Calculated properties

r²SCAN+rVV10 with HSE06 band edges run on cubic CaF2(111)/rhombohedral GeSb2Te4(0001) heterointerface, coincidence cell 2 finished: valence offset (film less substrate) = -5.23 eV, conduction offset (film less substrate) = 4.04 eV
r2SCAN run on Dy2Re3Si5 (space group P4/mnc) finished: states at Fermi level with spin-orbit coupling = 0.36 per eV per atom
HSE06 run on Tl2Cu2SnS4 (space group Ibam) finished: volume = 23.5 Å³ per atom; vs lab value: volume 22.58 Å³/atom (175 K, diffraction)
r²SCAN+rVV10 run on K6TcP4 (space group P63mc) finished: mean Bader charge (K) = 0.74 e, mean Bader charge (Tc) = 0.50 e, mean Bader charge (P) = -1.24 e
r2SCAN run on Pd5HgAs (space group P4/mmm) finished: elastic constant (C11) = 201 GPa, elastic constant (C12) = 142 GPa, elastic constant (C13) = 126 GPa, elastic constant (C33) = 204 GPa, elastic constant (C44) = 52.5 GPa, elastic constant (C66) = 66.7 GPa
r2SCAN run on CoNi (space group Pmma) finished: shear modulus = 95 GPa; vs lab value: CoNi (fcc, Fm-3m): shear modulus 69.6 GPa
r²SCAN+D3(BJ) run on Hf2TiSSe5 (space group P3m1) finished: volume = 23.7 Å³ per atom
r²SCAN+rVV10 run on Bi2GeS4 (space group R-3m) finished: percent change of axes for 1 percent of volume (a) = 0.17, percent change of axes for 1 percent of volume (c) = 0.67
r2SCAN run on InSn5 (space group P-1) finished: mean Bader charge (In) = 0.13 e, mean Bader charge (Sn) = -0.03 e
r²SCAN+U and HSE06 run on Zn2CoO4 (space group P4122) finished: largest longitudinal e = 0.00 C/m², largest longitudinal d = 0.0 pC/N, largest shear d = 0.3 pC/N, size of hydrostatic d = 0.0 pC/N, largest longitudinal g = 0.0 mV m/N, largest thickness coupling k2 = 0.0 %
PBEsol run on Ta5Nb4Ru (space group P4/mmm), (101) surface, slab thickness = 9.5 Å finished: surface energy = 2.87 J/m²
rVV10+SOC run on fluorite-type PtAl2 (space group Fm-3m), uniaxially strained by -2.4% along [111] finished: volume = 17.6 Å³ per atom; vs lab value: unstrained PtAl2 (Fm-3m): volume 17.20 Å³/atom (diffraction)